We ran HSE06 on vesignieite BaCu3V2O8(OH)2 (C2/m) and found that its calculated band gap is 3.48 eV.
When CrBiSe2 (R-3m) (using the CrBiS2 cell parameters) is calculated with PBEsol, the calculated band gap is 0.00 eV.
When Heusler FeCo2Ga (at 6 GPa) is calculated with HSE06, the calculated band gap is 0.00 eV. Measurements on FeCo2Ga (Fm-3m) at ambient pressure find a band gap of 0 eV (metallic, no gap).
We ran HSE06 on BaAu2GeSeS3 (P1) and found that its calculated band gap is 1.49 eV.
When cobalt monoboride (Cmcm) is calculated with HSE06, the calculated band gap is 0.00 eV. In experiments on CoB (Pnma), the band gap is 0 eV (a metal, no gap).
When Sr2AgZnF8 (P-1) is calculated with HSE06, the calculated band gap is 3.06 eV.
We ran r²SCAN+rVV10 on ordered Ge0.5Si0.5C (P-6m2) (at 1.5 GPa) and found that its calculated band gap is 1.61 eV.
When Mg2TaN3 (Cmc2_1) is calculated with DD-r²SCANH with spin-orbit coupling, the calculated band gap is 4.81 eV.
When Y2PtSe (R-3m) is calculated with HSE06, the calculated band gap is 0.00 eV.
We ran HSE06 on Eu2(AsO4)(CO3) (P-1) and found that its calculated band gap is 0.20 eV.
We ran HSE06 on ScNiCu (Imma) and found that its calculated band gap is 0.00 eV.
We ran r²SCAN on Cu14ZnAl (Amm2) and found that its calculated band gap is 0.00 eV.
We ran N12-SX on ordered In0.8Ga0.2P (I-4) (under uniaxial strain of -3% in the [100] direction) and found that its calculated band gap is 1.72 eV. Experimentally, unstrained In0.8Ga0.2P (alloy, F-43m) has a band gap of 1.54 eV (single crystal, 300 K, direct, absorption).
We ran HSE06 on C5H8N6OS2 (P-1) and found that its calculated band gap is 3.07 eV.
When beta-ruthenium tetraphosphide is calculated with B3LYP, the calculated band gap is 2.34 eV. In the lab, it shows a band gap of 0.64 eV (h, triclinic, powder, 400 to 550 K, thermal gap, twice the resistivity activation energy, resistivity vs temperature).
We ran an optimally tuned hybrid with spin-orbit coupling on lanthanum zirconate (Fd-3m) and found that its calculated band gap is 6.19 eV.
We ran r²SCAN on Hf16Ni31HgAl16 (I-43m) and found that its calculated band gap is 0.00 eV.
We ran HSE06 on defect chalcopyrite HgGa2Se4 (I-4) and found that its calculated band gap is 1.90 eV. In experiments on it, the band gap is 2.08 eV (experimental column of Table 2).
We ran HSE06 on C5H7N5O6 (P-1) and found that its calculated band gap is 4.23 eV.
We ran HSE06 on InAs3O9 (Cc) and found that its calculated band gap is 4.54 eV.
When Hf2RhNi (P4/mmm) is calculated with r²SCAN, the calculated band gap is 0.00 eV.
When Rb3TeF (Pm-3m) (+2% biaxial strain in the (001) plane) is calculated with DD-r²SCANH+SOC, the calculated band gap is 3.79 eV.
When La2MnPt6B (R-3m) is calculated with r²SCAN, the calculated band gap is 0.00 eV.
When Sc2IrCoGa4 (Amm2) (under biaxial strain of +2% in the (001) plane, other dimensions fixed) is calculated with PBEsol, the calculated band gap is 0.00 eV.